According to DFT (r2SCAN), Mo1 Rh1 Ta2 (P4/mmm) has a ΔHf of -0.4 eV/atom. At the SevenNet-l3i5 (machine-learned potential) level, CuPt-ordered InGaSb2 (R3m) shows a ΔHf of -0.1 eV/atom. According to hybrid DFT (HSE06), interstitial Fe in rhombohedral YOF (R-3m) (remark: further charges may be stable) has an emission bandwidth at room temperature for electron capture by a center of charge +2 of 0.67 eV. At the r2SCAN+U+rVV10 level, Cl2 Ni2 O3 Te1 (P21/m) shows a principal component of the electric field gradient at the tellurium site of -46.0 ×10²¹ V/m² and a quadrupole asymmetry parameter for tellurium of 0.11. At the DFT (r2SCAN) level, Ag3 Mg2 O6 Pt1 (C2/m) shows a minimum platinum–oxygen bond distance d_min of 2.00 Å, a minimum silver–oxygen bond distance d_min of 2.05 Å and a minimum magnesium–oxygen bond distance d_min of 2.07 Å. According to DFT (r2SCAN), Al1 La1 Y2 (P4/mmm) (remark: metallic, and in good metals electrons carry most of the heat) has a bulk/shear modulus ratio of 1.58, a vl of 4.00 km/s, a sound velocity vT (shear mode) of 2.34 km/s, an average sound speed v_avg of 2.60 km/s, a θ_Debye of 250 K and a theoretical minimum κL of 0.51 W m-1 K-1. According to hybrid DFT (HSE06), C1 Ge5 (P-3m1) has a calculated widest DOS gap near the Fermi level EF of 0.232 eV and a calculated energy gap between occupied and unoccupied states of 0.232 eV. According to DFT (r2SCAN), Ag2 Au1 Ba1 (R3m) has a Re(ε) at 633 nm of -7.4 and an optical dielectric constant (imaginary part, 633 nm) of 9.2. At the hybrid DFT (HSE06) level, Bi1 La1 O4 (C2/c) (+0.5% uniaxial strain along [010]) shows a distance from Bi to its farthest first-shell neighbor of 2.352 Å and a mean transverse strain ε_trans of -0.148 %. At the DFT (r2SCAN) level, Hf1 Nb1 Zn6 (P4/mmm) shows an a-axis lattice constant of 3.948 Å, a cell length c of 7.904 Å, a ρ_calc of 8.945 g/cm³ and a mean distance to the closest neighbouring atom of 2.766 Å. According to r2SCAN+rVV10, I1 Se1 Zr1 (Pmmn) has a width of the hyperbolic region of 1.45 eV and a ⟨ε2^inter⟩ (800–2500 nm) of 0.72. Experiment gives Pd (Fm-3m) a volume of 14.75 Å³/atom (diffraction). At the PET-MAD-S 1.6 (machine-learned potential) level, face-centered cubic Pd shows a V/N of 15 Å³/atom. According to hybrid DFT (HSE06), As1 Cs1 Ge3 La8 O9 Zn4 (P21/m) has a calculated energy gap of 0.4 eV. According to r2SCAN+D3(BJ), P substituting for S (site 4 of 4) in Pt5S4Se3Te3 (P1) (1 in 8) has a N(E) within ~0.4 eV of EF of 0.213 states/eV per atom. At the HSE06+SOC level, ordered Cd0.5Zn0.5O (Pmn21) shows an undoped a-axis Seebeck coefficient at 900 K of -612 uV/K, a thermoelectric power of the undoped crystal parallel to the b axis at 900 K of -616 uV/K and a Seebeck tensor component Scc at 900 K without doping of -623 uV/K. At the hybrid DFT (HSE06) level, a (0 1 0)-oriented S3 Sr1 surface (Aea2) (outermost layer S, subsurface SrS, from the bulk band edges) shows a surface ionization potential (IP) of 5.3 eV. According to r2SCAN+rVV10 shifted to the HSE06 gap, Ge1 P2 Se6 (R3) has a calculated absorption onset relative to the band gap of 0.30 eV, a threshold energy for direct absorption of 10 per micrometer of 1.68 eV, a direct optical absorption coefficient α at λ = 589 nm of 14 per μm and an ideal PCE at 0.5 μm absorber thickness (direct transitions only) of 25.0 %. At the HSE06+SOC level, Al3 C3 Y1 (P63/mmc) shows an undoped a-axis Seebeck coefficient at room temperature of -727 uV/K, an undoped a-axis Seebeck coefficient at 600 K of -446 uV/K, an undoped a-axis Seebeck coefficient at 900 K of -335 uV/K, a Seebeck tensor component Scc at room temperature without doping of 655 uV/K, a Seebeck tensor component Scc at 600 K without doping of 344 uV/K and a Seebeck tensor component Scc at 900 K without doping of 226 uV/K. At the DFT (r2SCAN) level, Si1 Sn2 Sr8 (C2/m) shows a shear modulus of 13.2 GPa, an elastic modulus (E) of 33.3 GPa, a negative ratio of transverse to axial strain of 0.26, a ρ_calc of 3.70 g/cm³, a B of 21.7 GPa and a universal anisotropy index (5G_V/GR + KV/KR − 6) of 1.2. At the r2SCAN+SOC level, Cu3 Ni12 Zn1 (P4/mmm) shows a spin magnetisation of 0.44 T. According to DFT (r2SCAN), Nd1 Ni2 Sb2 (I4/mmm) has a PDOS(EF) of neodymium 5d orbitals per eV per atom of Nd of 0.45, a PDOS(EF) of nickel 3d orbitals per eV per atom of Ni of 0.37, a PDOS(EF) of antimony 5s orbitals per eV per atom of Sb of 0.020 and a PDOS(EF) of antimony 5p orbitals per eV per atom of Sb of 0.19. At the HSE06+SOC level, holes in Ag1 F4 Li1 O4 V2 (P2/c) (remark: The holes are so heavy that they may hop rather than move in bands, which the calculation assumes) shows a S at carrier concentration 1e+18 cm⁻³ and T = 600 K of 875 uV/K, a S at carrier concentration 1e+19 cm⁻³ and T = 600 K of 676 uV/K, a S at carrier concentration 1e+20 cm⁻³ and T = 600 K of 478 uV/K and a S at carrier concentration 1e+21 cm⁻³ and T = 600 K of 281 uV/K. According to vdW-DF-C09, Ag8In2Sb (C2/m) (remark: doubtful: it includes the strain energy of another functional's geometry) has a ΔHf of 0.1 eV/atom. At the DFT (r2SCAN) level, Co1 Ta4 Zn1 (P4/mcc) shows a V/N of 16 Å³/atom. At the DFT (r2SCAN) level, Cu1 Pd4 Sb1 (Cmmm) shows a minimum palladium–copper bond distance d_min of 2.65 Å and a minimum palladium–antimony bond distance d_min of 2.65 Å. At the DFT (r2SCAN) level, Ca3 Li1 O6 Sb1 (R-3c) shows a conduction-band Fröhlich electron–phonon coupling constant of 2.31, an electron polaron binding energy of 153 meV, an effective mass of the electron polaron of 0.73 m_0 and a mean energy of the longitudinal polar phonons of 64 meV. According to r2SCAN with HSE06 band edges, interstitial Se in Zn8Se7S (F-43m) has a trap level Et − Ev (+2/+1) of 0.12 eV, a trap depth Ec − Et (+2/+1) of 2.35 eV, a trap level Et − Ev (+1/0) of 0.41 eV and a trap depth Ec − Et (+1/0) of 2.06 eV. At the DFT (r2SCAN) level, Co2 Pt1 (Immm) shows an avg. Bader charge (Co) of 0.36 e and an avg. Bader charge (Pt) of -0.71 e. At the DFT (r2SCAN) level, F2 O3 Tc2 (P-1) (remark: The state that began with all its spins parallel has moments of quite other sizes, and lies 126 meV per spin above this order in r2SCAN, which is far less than in the model. So its spins don't follow the model, and none of these values can be relied on) shows a Weiss temperature of -1160 K. According to DFT (r2SCAN), pyrochlore Ca2Ir2O7 has an attenuation length at a wavelength of 30.4 nm from time-dependent DFT of 14.2 nm, an attenuation length at a wavelength of 58.4 nm from time-dependent DFT of 8.9 nm, a reflectance at a wavelength of 30.4 nm from time-dependent density functional theory of 2.35 % and a reflectance at a wavelength of 58.4 nm from time-dependent density functional theory of 6.2 %. At the r2SCAN+rVV10 level, Ba2Ag2Te3 (C2/m) shows a compression modulus of 38 GPa. According to DFT (r2SCAN), Fe8 Ir1 (R-3) has a compression modulus of 188 GPa.